Calculated properties

Q: What does r2SCAN meta-GGA give for Pd6PtBi in P4/mmm?
A: The volume-normalised absorption cross-section of a small spherical particle in water over 400–700 nm is 15 μm²/μm³ and the volume-normalised absorption cross-section of a small spherical particle in water over 700–1350 nm is 4.0 μm²/μm³.

Q: What does DFT (PBEsol) give for RuCuAl4 in C2/m?
A: The mean atomic volume is 13.8 Å³/atom.

Q: What does HSE06 hybrid DFT give for LaTmS3 in Pnma (remark: 4f levels left out)?
A: The theoretical E_gap is 1.60 eV.
Measurements on LaTmS3 (Pnma) find a band gap of 1.6 eV (diffuse reflectance).

Q: What does r2SCAN with HSE06 band edges give for nitrogen substituting for oxygen in TmMoO4F in C2/m (site 8j at 0.21 0.31 0.16) (remark: 4f levels left out)?
A: The (+2/+1) CTL above the VBM is 1.04 eV, the (+2/+1) CTL below the CBM is 4.17 eV, the (+1/0) CTL above the VBM is 1.81 eV, the (+1/0) CTL below the CBM is 3.41 eV, the (0/-1) CTL above the VBM is 2.49 eV and the (0/-1) CTL below the CBM is 2.73 eV.

Q: What does MS1 give for Ba3La in Cmmm?
A: The density of states within about 0.2 eV of the Fermi energy is 1.463 states/eV per atom.

Q: What does r2SCAN+rVV10 give for BiScSe3 in P21/m (at 600 K)?
A: The phonon thermal conductivity in the a direction inside one 100 nm grain is 0.63 W/(m·K), the intragrain lattice thermal conductivity along b for a grain size of 100 nm is 1.2 W/(m·K) and the lattice thermal conductivity κL of an individual 100 nm crystallite along the c axis is 0.52 W/(m·K).

Q: What does r2SCAN meta-GGA give for CeCoAl4 in Pmma?
A: The electric field gradient Vzz at Co is -0.98 ×10²¹ V/m², the asymmetry parameter η of the Co EFG tensor is 0.09, the absolute value of eQV_zz/h at the cobalt nucleus is 9.97 MHz and the max. NQR freq. (Co) is 2.13 MHz.

Q: What does r2SCAN+U give for SrCr2O4 in Pmmn (at 300 K)?
A: The third- to second-order force ratio F3/F2 in percent at classical thermal displacements is 14, the Γ_4ph as a percentage of Γ_total for heat-carrying phonons is 3 and the 100 × κC/(κP + κC) is 2.